When Rb2NaCoH6 (P-3m1) is calculated with DFT-r2SCAN, the E_onset (α = 10 μm⁻¹) is 4.309 eV, the reflectance (589 nm) is 8.331 %, the refractive index at 589 nm is 1.812, the imaginary part of the refractive index at 589 nm is 0.000, the refractive index at 193 nm is 1.229 and the imaginary part of the refractive index at 193 nm is 0.604.

When rhombohedral Sr3Sn2GeF18 (No. 155) is calculated with GW (G0W0 from r2SCAN), the E_onset (α = 10 μm⁻¹) is 10.85 eV, the reflectance (589 nm) is 2.090 %, the refractive index at 589 nm is 1.338, the imaginary part of the refractive index at 589 nm is 0.000, the refractive index at 193 nm is 1.379 and the imaginary part of the refractive index at 193 nm is 0.000.

Measurements on unstrained ZnO (zincite, P63mc) find a refractive index of 2.013 (at 589 nm). We ran M08-HX on trigonal ZnO (No. 156) ((0001) biaxial strain, ε = +3.6%) and found that its E_onset (α = 10 μm⁻¹) is 5.852 eV, its reflectance (589 nm) is 7.103 %, its refractive index at 589 nm is 1.727, its imaginary part of the refractive index at 589 nm is 0.000, its refractive index at 193 nm is 1.927 and its imaginary part of the refractive index at 193 nm is 0.335.

When tetragonal CrSn2O6 (No. 136) (-1.6% [110] uniaxial strain) is calculated with v2-sregTM, the E_onset (α = 10 μm⁻¹) is 1.692 eV, the reflectance (589 nm) is 17.87 %, the refractive index at 589 nm is 2.315, the imaginary part of the refractive index at 589 nm is 0.534, the refractive index at 193 nm is 1.879 and the imaginary part of the refractive index at 193 nm is 1.233.

When TeSe3O8 (Pm) is calculated with r2SCAN+rVV10, the E_onset (α = 10 μm⁻¹) is 4.322 eV, the reflectance (589 nm) is 14.29 %, the refractive index at 589 nm is 2.216, the imaginary part of the refractive index at 589 nm is 0.000, the refractive index at 193 nm is 2.201 and the imaginary part of the refractive index at 193 nm is 1.496.

We ran GW (G0W0 from r2SCAN) on orthorhombic Li8SnGeO8 (No. 38) (+3% shear, axes [010] and [001]) and found that its E_onset (α = 10 μm⁻¹) is 6.361 eV, its reflectance (589 nm) is 5.950 %, its refractive index at 589 nm is 1.645, its imaginary part of the refractive index at 589 nm is 0.000, its refractive index at 193 nm is 1.994 and its imaginary part of the refractive index at 193 nm is 0.171.

We ran DFT-PBEsol on orthorhombic In4GaB2P7 (No. 44) (+3% biaxial strain in (010), no Poisson relaxation) and found that its E_onset (α = 10 μm⁻¹) is 1.823 eV, its reflectance (589 nm) is 41.50 %, its refractive index at 589 nm is 4.430, its imaginary part of the refractive index at 589 nm is 0.896, its refractive index at 193 nm is 1.181 and its imaginary part of the refractive index at 193 nm is 2.474.

When ZnPbHg6Se8 (Pm) is calculated with DFT-HSE06, the E_onset (α = 10 μm⁻¹) is 2.077 eV, the reflectance (589 nm) is 30.11 %, the refractive index at 589 nm is 3.346, the imaginary part of the refractive index at 589 nm is 0.511, the refractive index at 193 nm is 2.069 and the imaginary part of the refractive index at 193 nm is 1.393.

We ran DFT-PBEsol on monoclinic Ge2C3 (No. 12) (at the lattice parameters of Si2C3) and found that its E_onset (α = 10 μm⁻¹) is 2.516 eV, its reflectance (589 nm) is 33.85 %, its refractive index at 589 nm is 3.764, its imaginary part of the refractive index at 589 nm is 0.257, its refractive index at 193 nm is 3.056 and its imaginary part of the refractive index at 193 nm is 2.438.

Experiment gives unstrained Ge3N4 (Fd-3m) a refractive index of 2.4 (Brillouin scattering combined with laser ultrasonics). We ran r2SCAN50 on gamma-Ge3N4 (No. 227) ((110) biaxial strain, ε = -2.4%) and found that its E_onset (α = 10 μm⁻¹) is 7.826 eV, its reflectance (589 nm) is 12.97 %, its refractive index at 589 nm is 2.125, its imaginary part of the refractive index at 589 nm is 0.000, its refractive index at 193 nm is 2.412 and its imaginary part of the refractive index at 193 nm is 0.003.

When monoclinic BaZnGeS4 (No. 11) is calculated with DFT-PBEsol, the E_onset (α = 10 μm⁻¹) is 3.006 eV, the reflectance (589 nm) is 22.16 %, the refractive index at 589 nm is 2.779, the imaginary part of the refractive index at 589 nm is 0.019, the refractive index at 193 nm is 2.243 and the imaginary part of the refractive index at 193 nm is 2.050.

We ran DFT-HSE06 on AlIn5Ga6O18 (P1) and found that its E_onset (α = 10 μm⁻¹) is 4.804 eV, its reflectance (589 nm) is 7.295 %, its refractive index at 589 nm is 1.740, its imaginary part of the refractive index at 589 nm is 0.000, its refractive index at 193 nm is 1.866 and its imaginary part of the refractive index at 193 nm is 0.439.

We ran DFT-PBEsol on monoclinic Cs2PbZn2S4 (No. 12) (+1.6% biaxial strain in (001), no Poisson relaxation) and found that its E_onset (α = 10 μm⁻¹) is 2.879 eV, its reflectance (589 nm) is 23.51 %, its refractive index at 589 nm is 2.882, its imaginary part of the refractive index at 589 nm is 0.033, its refractive index at 193 nm is 2.000 and its imaginary part of the refractive index at 193 nm is 1.496.

We ran DFT-r2SCAN on cubic Rb2AgBiF6 (No. 225) (at the lattice parameters of Rb2AgYF6) and found that its E_onset (α = 10 μm⁻¹) is 3.511 eV, its reflectance (589 nm) is 7.348 %, its refractive index at 589 nm is 1.744, its imaginary part of the refractive index at 589 nm is 0.000, its refractive index at 193 nm is 1.562 and its imaginary part of the refractive index at 193 nm is 0.136.

When tetragonal Li3BiSe4 (No. 121) is calculated with DFT-r2SCAN, the E_onset (α = 10 μm⁻¹) is 1.228 eV, the reflectance (589 nm) is 25.48 %, the refractive index at 589 nm is 2.353, the imaginary part of the refractive index at 589 nm is 1.178, the refractive index at 193 nm is 1.963 and the imaginary part of the refractive index at 193 nm is 0.761.

When orthorhombic TiSnO4 (No. 29) ((2,2) superlattice) is calculated with DFT-HSE06, the E_onset (α = 10 μm⁻¹) is 4.679 eV, the reflectance (589 nm) is 14.22 %, the refractive index at 589 nm is 2.211, the imaginary part of the refractive index at 589 nm is 0.000, the refractive index at 193 nm is 2.013 and the imaginary part of the refractive index at 193 nm is 1.139.